Calculated properties

F$_{7}$K$_{2}$Pb$_{2}$Rb in C2/m, #12
functional: r²SCAN
electron effective mass m*: 0.79 m0

ZnMnF6 in R-3
functional: r²SCAN+U
√⟨u²⟩ per Cartesian component for Zn at 298 K: 0.089 angstrom
√⟨u²⟩ per Cartesian component for Mn at 298 K: 0.077 angstrom
√⟨u²⟩ per Cartesian component for F at 298 K: 0.109 angstrom

GeSc$_{6}$Se$_{5}$ in C2/m, #12
functional: r²SCAN
theoretical bandgap: 0.0 eV

C$_{15}$H$_{11}$BrN$_{2}$O in P$\bar{1}$, #2
functional: r²SCAN + spin-orbit coupling
VB spin splitting: 0.00 meV
valence-band spin-splitting coefficient α: 0.00 eV Å
spin-splitting energy ΔE (CB): 0.00 meV
conduction-band spin-splitting coefficient α: 0.00 eV Å

Ca2PtZn2 in C2/c
functional: r²SCAN
density of states at the Fermi energy including spin-orbit interaction: 0.42 per eV per atom
cohesion energy calculated with SO coupling: 3.04 eV/atom

RbMnF$_{4}$·H$_{2}$O in C2/c, #15
functional: r²SCAN+U
mean atomic volume: 13 Å³ per atom
measured: volume = 12.56 Å³/atom (diffraction)

AuPt$_{2}$Sc$_{2}$ in P4/mbm, #127
functional: r²SCAN
electronic DOS at the Fermi energy: 0.66 per eV per atom

junction between Ca$_{0.5}$Pb$_{0.5}$HfO$_{3}$ and NaSbO$_{3}$ on TbScO$_{3}$(001)
functional: a dielectric-dependent hybrid + spin-orbit coupling
valence band offset E$_{v}$(Ca$_{0.5}$Pb$_{0.5}$HfO$_{3}$) − E$_{v}$(NaSbO$_{3}$): 1.74 eV
theoretical band gap of Ca$_{0.5}$Pb$_{0.5}$HfO$_{3}$: 4.26 eV
theoretical band gap of NaSbO$_{3}$: 2.97 eV

Bi$_{2}$SbSc$_{4}$Se in P2/m, #10
functional: r²SCAN+rVV10
avg. Im ε$_{inter}$ for λ from 800 to 2500 nm: 11

LiTaO3 in R3c, Co migration by the interstitial mechanism, rhombohedral, charge +3
functional: r²SCAN
remark: At the highest saddle the closed shell isn't the lowest electronic state; If the spin changes on the way, to 2 unpaired electrons, the barrier in r2SCAN could be as low as 1.93 eV; If the spin changes on the way, to 2 unpaired electrons, the barrier in HSE06 could be as low as 1.76 eV; If the spin changes on the way, to 4 unpaired electrons, the barrier in r2SCAN in the smaller cell could be as low as 2.35 eV
migration barrier in all three dimensions: 3.04 eV

high-temperature La$_{2}$O$_{6}$W
functional: r²SCAN
average self-force constant of La: 188 N/m
average self-force constant of W: 666 N/m
average self-force constant of O: 199 N/m

La3Os2O10 in C2/m
functional: r²SCAN
energy above the convex hull: 0.0 meV atom⁻¹
crystal binding energy relative to isolated atoms: 6.30 eV/atom
density: 8.04 g/cm3
formation energy with SOC: -2.544 eV/atom

wurtzite AlN, S diffusing interstitially, q = -2
functional: r²SCAN
remark: r2SCAN's barrier changed by +0.35 eV from the smaller supercell to the larger, so it may not be converged in the cell's size
2D migration barrier in the (0 0 1) plane: 1.05 eV
upper limit on E$_{mig}$ for 3D diffusion: 1.68 eV

Co$_{2}$InTi in P4/mmm, #123
functional: r²SCAN
volume-normalised absorption cross-section of a small spherical particle in water over 400–700 nm: 8.8 μm²/μm³
volume-normalised absorption cross-section of a small spherical particle in water over 700–1350 nm: 3.7 μm²/μm³

Ba4PtO6 in R-3c, at 600 K
functional: r²SCAN
frequency ω at which the normalized cumulative κ$_{L}$ of 100 nm grains reaches 50%: 57 cm⁻¹
frequency ω at which the normalized cumulative κ$_{L}$ of 100 nm grains reaches 90%: 180 cm⁻¹

As$_{3}$SrZn$_{3}$ in P6$_{3}$/m, #176
functional: r²SCAN+rVV10
first-neighbor distance r(Zn–As): 2.43 angstrom
first-neighbor distance r(Sr–As): 3.21 angstrom

Cd$_{3}$LiO$_{4}$Rb in Cm, #8
functional: r²SCAN
a: 11.99 angstrom
b-axis lattice constant: 3.687 angstrom
c-axis length: 8.639 angstrom

AlSiTe$_{3}$ in P$\bar{3}$1m, #162, hole-type charge carriers
functional: HSE06 + spin-orbit coupling
(S²σ/τ)_max at T = 300 K: 18 ×10¹⁰ W/(m K² s)
(S²σ/τ)_max at T = 600 K: 43 ×10¹⁰ W/(m K² s)
(S²σ/τ)_max at T = 900 K: 61 ×10¹⁰ W/(m K² s)

NbTa$_{5}$ in P4/mmm, #123
functional: HSE06
remark: without LO-TO splitting
top zone-centre optical mode: 190 cm⁻¹

SrIn2S4 in Fddd, Sn on In's site, site 32h at 0.12 0.25 0.49
functional: r²SCAN+rVV10 with HSE06 band edges
luminescence band width at 300 K for capture of a hole by the defect with charge 0: 0.50 eV

Pr$_{3}$Pt$_{3}$Sb$_{4}$ in I$\bar{4}$3d, #220
functional: r²SCAN
5d-projected electron count per Pr site in the occupied bands: 2.2
occupied Pr 5d band center relative to the Fermi level: -2.40 eV
5d-projected electron count per Pt site in the occupied bands: 9.0
occupied Pt 5d band center relative to the Fermi level: -3.26 eV
5s-projected electron count per Sb site in the occupied bands: 1.6
occupied Sb 5s band center relative to the Fermi level: -9.35 eV

CuN$_{2}$Ti$_{4}$ in Cmcm, #63
functional: r²SCAN
mean atomic volume: 12 Å³ per atom

K$_{2}$O$_{12}$RuW$_{3}$ in R$\bar{3}$m, #166
functional: r²SCAN
ΔE$_{f}$: -2.1 eV/atom

B$_{4}$Ir$_{3}$La$_{2}$Rh$_{3}$ in P2/m, #10
functional: r²SCAN
5d-projected local density of states at the Fermi level per eV per lanthanum atom: 0.26
4f-projected local density of states at the Fermi level per eV per lanthanum atom: 0.072
4d-projected local density of states at the Fermi level per eV per rhodium atom: 0.44
5d-projected local density of states at the Fermi level per eV per iridium atom: 0.47
2p-projected local density of states at the Fermi level per eV per boron atom: 0.24

AsSb$_{3}$Te$_{6}$ in P2$_{1}$/m, #11
functional: r²SCAN+D4
theoretical Kane energy parameter of the lowest vertical band-to-band transition: 0.51 eV

Y2NiCd in P21/m, on the lattice of Y2NiZn
functional: PBEsol
density of states N(E) averaged over approximately E$_{F}$ ± 0.2 eV: 0.796 states/eV per atom

HfTaCAs in P63mc
functional: r²SCAN
theoretical bandgap: 0.0 eV

P4/nmm ZrS(001) grown on P4/nmm NdOBr(001)
functional: r²SCAN+rVV10
remark: this method failed a lab check: work of separation
work of separation: 0.27 J/m2

Ca$_{4}$SnTl$_{3}$ in P4/mmm, #123
functional: r²SCAN
Im ε$_{inter}$ at ħω = 0.5 eV: 59
Im ε$_{inter}$ at ħω = 0.75 eV: 25
Im ε$_{inter}$ at ħω = 1 eV: 22
Im ε$_{inter}$ at ħω = 1.25 eV: 17
Im ε$_{inter}$ at ħω = 1.5 eV: 11
Im ε$_{inter}$ at ħω = 2 eV: 5.6

Ca$_{2}$Cd$_{3}$O$_{5}$ in C2/m, #12
functional: r²SCAN
energy above the convex hull: 0.0 meV atom⁻¹
crystal binding energy relative to isolated atoms: 4.22 eV/atom
density: 6.22 g/cm3

CSi$_{3}$ in P$\bar{3}$m1, #164, uniaxial strain ∥ [11$\bar{2}$0]: +3%, transverse dimensions constant
functional: r²SCAN
frequency of the lowest Γ-point optical mode (negative values denote imaginary frequencies): 95.76 cm⁻¹

CsFeSe$_{3}$Zr in P2$_{1}$/m, #11
functional: r²SCAN+rVV10
main component V$_{zz}$ of the EFG tensor at Zr: 2.03 ×10²¹ V/m²
EFG asymmetry (Zr): 0.44
absolute value of eQV_zz/h at the zirconium nucleus: 8.63 MHz
highest nuclear quadrupole resonance frequency of zirconium: 2.50 MHz